Comparing methods with experiment: volume

pyrite-type OsS2 (Pa-3): calculated: r2SCAN meta-GGA 14.94 Å³/atom; revTPSS 14.86 Å³/atom; DFT-LDA 14.43 Å³/atom; vdW-DF3-opt2 15 Å³/atom; DFT (PBE) 15.12 Å³/atom; DFT (PBEsol) 14.7 Å³/atom; PBE0 14.68 Å³/atom; PET-OMAD-S (machine-learned potential) 14.63 Å³/atom | experiment: 14.79 Å³/atom (diffraction)
C5H4O2N4 (P-1): calculated: r²SCAN+rVV10 9.13 Å³/atom | experiment: 9.55 Å³/atom (100 K, diffraction)
C6H5AgN2O2S (P212121): calculated: r²SCAN+rVV10 10.42 Å³/atom | experiment: 11.01 Å³/atom (298 K, diffraction)
HoCu3Fe4O12 (Im-3): calculated: r²SCAN+U 9.95 Å³/atom; r2SCAN meta-GGA 9.62 Å³/atom | experiment: 9.78 Å³/atom (300 K, diffraction)
C3H6ClNO (P21/c): calculated: r²SCAN+rVV10 9.76 Å³/atom | experiment: 10.09 Å³/atom (173 K, diffraction); 10.53 Å³/atom (296 K, diffraction)
D022 TaPd3: calculated: r²SCAN+D3 14.95 Å³/atom; HSE06 hybrid DFT 15.1 Å³/atom; PBE0 15.12 Å³/atom; DFT (PBE) 15.54 Å³/atom; DFT-LDA 14.58 Å³/atom; r2SCAN meta-GGA 15.18 Å³/atom; MACE-MPA-0 (a learned potential that was trained on PBE), at its own relaxed structure and not DFT's 15.54 Å³/atom; DFT (PBEsol) 14.93 Å³/atom | experiment: 15.01 Å³/atom (diffraction)
rhombohedral CrBr3: calculated: optB86b-vdW 26.34 Å³/atom; DFT (PBE) 31.94 Å³/atom; PBE0 31.21 Å³/atom; SCAN 27.73 Å³/atom; DFT-LDA 24.33 Å³/atom; HSE06 hybrid DFT 31.24 Å³/atom; r2SCAN meta-GGA 28.21 Å³/atom; DFT (PBEsol) 27.07 Å³/atom | experiment: 25.74 Å³/atom (diffraction)
CoSb2S2O4F12 (P-1): calculated: r²SCAN+U+rVV10 14.57 Å³/atom | experiment: 15.64 Å³/atom (diffraction)
rhombohedral LaAlO3 (R-3c): calculated: PBE0 10.84 Å³/atom; PBE+D3 11 Å³/atom; DFT-LDA 10.54 Å³/atom; MACE-MPA-0 (machine-learned potential) 11.17 Å³/atom; PET-MAD-S 1.6 (machine-learned potential) 10.8 Å³/atom; HSE06 hybrid DFT 10.84 Å³/atom; SevenNet-0 (machine-learned potential) 11.15 Å³/atom; DFT (PBEsol) 10.79 Å³/atom | experiment: 11.05 Å³/atom (diffraction); 10.85 Å³/atom (diffraction)
NaAuBr4·2H2O (Pnma): calculated: r²SCAN+rVV10 18 Å³/atom | experiment: 18.96 Å³/atom (293 K, diffraction)
C20H10N4O2 (P-1): calculated: r²SCAN+D3(BJ) 9.838 Å³/atom; PET-OMat-S+D3(BJ) (machine-learned potential) 9.866 Å³/atom; rVV10 9.905 Å³/atom; r²SCAN+rVV10 9.737 Å³/atom | experiment: 10.30 Å³/atom (296 K, diffraction)
cubic CaAuBi: calculated: PET-MAD-S 1.6 (machine-learned potential) 27.68 Å³/atom; vdW-DF-cx 27.45 Å³/atom; DFT (PBE) 28.22 Å³/atom; DFT (PBEsol) 26.76 Å³/atom; r2SCAN meta-GGA 27.45 Å³/atom; DFT-LDA 25.8 Å³/atom; HSE06 hybrid DFT 27.5 Å³/atom; MACE-MPA-0 (machine-learned potential) 28.08 Å³/atom | experiment: 26.80 Å³/atom (diffraction)
orthorhombic Ag2Se: calculated: DFT (PBE) 20.55 Å³/atom; SCAN+rVV10 19.51 Å³/atom; r²SCAN+rVV10 19.63 Å³/atom; r2SCAN meta-GGA 20.11 Å³/atom; r²SCAN+D4 19.74 Å³/atom; HSEsol 19.38 Å³/atom; MACE-MPA-0+D3(BJ) (machine-learned potential) 19.47 Å³/atom; DFT (PBEsol) 19.05 Å³/atom | experiment: 19.86 Å³/atom (290 K, diffraction); 19.80 Å³/atom (diffraction)
K4UO2(PO4)2 (P42/nmc): calculated: r2SCAN meta-GGA 16.59 Å³/atom | experiment: 17.03 Å³/atom (diffraction)
MgP4O11 (P21/c): calculated: r2SCAN meta-GGA 13.03 Å³/atom | experiment: 12.92 Å³/atom (diffraction)
BaSi2O2N2 (Pbcn): calculated: r2SCAN meta-GGA 13.27 Å³/atom; r²SCAN+rVV10 13.1 Å³/atom | experiment: 13.27 Å³/atom (diffraction)